At the PBEsol+DMFT level, Ga2MoNb2 (P4/mbm, No. 127) shows an electronic specific-heat coefficient γ of 5.325 mJ/(mol K²).

According to PBEsol+DMFT, MoN4W3 (Amm2, No. 38) has an electronic specific-heat coefficient γ of 10.240 mJ/(mol K²).

According to PBEsol+DMFT, B2 YRh (Pm-3m) has an electronic specific-heat coefficient γ of 2.686 mJ/(mol K²).

At the PBEsol+DMFT level, CoCu2Ni2 (I4mm) shows an electronic specific-heat coefficient γ of 68.25 mJ/(mol K²).

At the PBEsol+DMFT level, GeTi2 (I4/mcm, No. 140) shows an electronic specific-heat coefficient γ of 4.131 mJ/(mol K²).

According to PBEsol+DMFT, Co2NiV (R-3m, No. 166) has an electronic specific-heat coefficient γ of 14.692 mJ/(mol K²).

At the PBEsol+DMFT level, Al3Ru2 (I4/mmm, No. 139) shows an electronic specific-heat coefficient γ of 3.095 mJ/(mol K²).

At the PBEsol+DMFT level, As2Fe3P2RuY2 (C2, No. 5) shows an electronic specific-heat coefficient γ of 16.04 mJ/(mol K²).

According to PBEsol+DMFT, the (100) facet of Bi2CoLa4 (I4/mmm, No. 139) (5.0 Å film) has an electronic specific-heat coefficient γ of 11.018 mJ/(mol K²).

According to PBEsol+DMFT, a two-dimensional (2D) nanosheet of SiTeV (P4/nmm, No. 129) (3 layers) has an electronic specific-heat coefficient γ of 6.909 mJ/(mol K²).

According to PBEsol+DMFT, Co5Ni3Pt2 (P3m1, No. 156) (at 20 GPa) has an electronic specific-heat coefficient γ of 160.4 mJ/(mol K²).

According to PBEsol+DMFT, Co9NiIr2 (P-62m) has an electronic specific-heat coefficient γ of 165.5 mJ/(mol K²).

At the PBEsol+DMFT level, Co8Ir2NiPt (C2, No. 5) shows an electronic specific-heat coefficient γ of 129.6 mJ/(mol K²).

At the PBEsol+DMFT level, Co (Pm-3n, No. 223) shows an electronic specific-heat coefficient γ of 22.16 mJ/(mol K²). When Co (P63/mmc) is measured, the Sommerfeld coefficient is 4.73 mJ/(mol K²) (low-temperature specific heat).

At the PBEsol+DMFT level, MoSe3Sn2Te3 (P3m1, No. 156) shows an electronic specific-heat coefficient γ of 7.848 mJ/(mol K²).

According to PBEsol+DMFT, As3Fe2Ti4 (Amm2, No. 38) has an electronic specific-heat coefficient γ of 55.368 mJ/(mol K²).

According to PBEsol+DMFT, orthorhombic B4Fe (+2% uniaxial strain along [010]) has an electronic specific-heat coefficient γ of 4.305 mJ/(mol K²). As measured, unstrained B4Fe (Pnnm) has a Sommerfeld coefficient of 10.2 mJ/(mol K²) (from the specific heat).

According to PBEsol+DMFT, RuTa2 (I4/mcm, No. 140) has an electronic specific-heat coefficient γ of 6.960 mJ/(mol K²).

At the PBEsol+DMFT level, HfK2O6Ru (Fm-3m, No. 225) shows an electronic specific-heat coefficient γ of 34.31 mJ/(mol K²).

According to PBEsol+DMFT, Ni2AuIn2 (P3m1) has an electronic specific-heat coefficient γ of 7.225 mJ/(mol K²).

At the PBEsol+DMFT level, Cr5Ir (P4/mmm, No. 123) shows an electronic specific-heat coefficient γ of 29.652 mJ/(mol K²).

According to PBEsol+DMFT, TaVMo2Mn2Ge2 (P-4m2) (1 + 1 superlattice) has an electronic specific-heat coefficient γ of 41.024 mJ/(mol K²).

At the PBEsol+DMFT level, Co2InTa (Fm-3m, No. 225) shows an electronic specific-heat coefficient γ of 23.920 mJ/(mol K²).

According to PBEsol+DMFT, Mn4OsTa (F-43m, No. 216) has an electronic specific-heat coefficient γ of 14.286 mJ/(mol K²).

At the PBEsol+DMFT level, Mo2Ag3Co3 (Amm2) shows an electronic specific-heat coefficient γ of 26.416 mJ/(mol K²).

According to PBEsol+DMFT, Rh2Ta (Cmcm, No. 63) has an electronic specific-heat coefficient γ of 4.383 mJ/(mol K²).

At the PBEsol+DMFT level, As4NiPd2PtY4 (Pm, No. 6) shows an electronic specific-heat coefficient γ of 6.06 mJ/(mol K²).

At the PBEsol+DMFT level, AlGa2PdSr2 (P-6m2, No. 187) shows an electronic specific-heat coefficient γ of 8.208 mJ/(mol K²).

According to PBEsol+DMFT, RuPt2AuAl2 (P-4m2) has an electronic specific-heat coefficient γ of 11.232 mJ/(mol K²).

At the PBEsol+DMFT level, Cu2O4Sc (I41/a, No. 88) shows an electronic specific-heat coefficient γ of 26.908 mJ/(mol K²).

At the PBEsol+DMFT level, AlCoCu2Pt2 (Fmm2, No. 42) (at 12 GPa) shows an electronic specific-heat coefficient γ of 24.972 mJ/(mol K²).

At the PBEsol+DMFT level, the (11-20) facet of BiO6Ru2 (P-31m, No. 162) (5.2 Å film) shows an electronic specific-heat coefficient γ of 39.762 mJ/(mol K²).